When WAs2 (C2/m) (+2% uniaxial strain along [010]) is calculated with HSE, the average DOS within approximately ±0.2 eV of the Fermi level is 0.247 states/eV per atom, the strain-induced change in total energy is 4.393 meV/atom and the stress along the uniaxial loading direction (positive for tension) is 3.971 GPa.

We ran DFT-LDA on BaMn2Sb2 (I4/mmm) (+3% uniaxial strain along [100], other dimensions held) (remark: not the ground state) and found that its average DOS within approximately ±0.2 eV of the Fermi level is 1.040 states/eV per atom, its spin polarisation in the vicinity of the Fermi level is -35.00 % and its largest local magnetic moment (spin contribution) is 3.218 Bohr magnetons. In the lab, unstrained BaMn2Sb2 (tetragonal ThCr2Si2-type, I4/mmm) shows an ordered moment of 3.83 μB (single crystal, for Mn, 6 K, single-crystal neutron diffraction).

We ran HSE on AlIn2NAs2 (P3m1) and found that its average DOS within approximately ±0.2 eV of the Fermi level is 0.077 states/eV per atom, its VRH shear modulus G is 34.26 GPa, its E_VRH is 89.70 GPa, its elastic stiffness constant C11 is 124.8 GPa, its elastic stiffness constant C12 is 56.01 GPa and its elastic stiffness constant C13 is 46.29 GPa.

We ran DFT-LDA on Mg2Y3Sn (P-3m1) (on the lattice of Mg2Y3Al) and found that its average DOS within approximately ±0.2 eV of the Fermi level is 0.768 states/eV per atom.

We ran r²SCAN on V3B4 (Immm) (uniaxial ε_[001] = +3%, ε⊥ = 0) and found that its average DOS within approximately ±0.2 eV of the Fermi level is 0.403 states/eV per atom and its stress along the uniaxial loading direction (positive for tension) is 18.24 GPa.

We ran r²SCAN-L on VFe2Pt2 (C2/m) (remark: doubtful) and found that its average DOS within approximately ±0.2 eV of the Fermi level is 0.825 states/eV per atom, its spin polarisation in the vicinity of the Fermi level is -21.32 % and its largest local magnetic moment (spin contribution) is 2.731 Bohr magnetons.

When GeSi7C2 (Imm2) (pressurized to 1.5 GPa) is calculated with GGA-PBEsol, the average DOS within approximately ±0.2 eV of the Fermi level is 0.107 states/eV per atom.

We ran MS-B86bl on a (0001)-oriented AlPd2Sc4 surface (R-3m) (7.3-Å-thick slab) and found that its average DOS within approximately ±0.2 eV of the Fermi level is 0.810 states/eV per atom.

When MoV2TaP4 (Pmm2) is calculated with DFT-LDA, the average DOS within approximately ±0.2 eV of the Fermi level is 0.418 states/eV per atom.

When SrSi2 (P63mc) (at the lattice parameters of BaSi2) is calculated with GGA-PBEsol, the average DOS within approximately ±0.2 eV of the Fermi level is 0.163 states/eV per atom, the bulk resistivity × MFP, directional mean is 66.20 10⁻¹⁶ Ω m² and the resistivity–mean free path product in the basal plane is 64.61 10⁻¹⁶ Ω m².

When YLuIn2Al4 (P4/mmm) is calculated with HSE12s, the average DOS within approximately ±0.2 eV of the Fermi level is 0.345 states/eV per atom, the VRH shear modulus G is 53.53 GPa, the E_VRH is 128.5 GPa, the elastic stiffness constant C11 is 141.5 GPa, the elastic stiffness constant C12 is 35.46 GPa and the elastic stiffness constant C13 is 36.73 GPa.

When CuIrAg4 (I422) is calculated with HSE12s, the average DOS within approximately ±0.2 eV of the Fermi level is 0.244 states/eV per atom.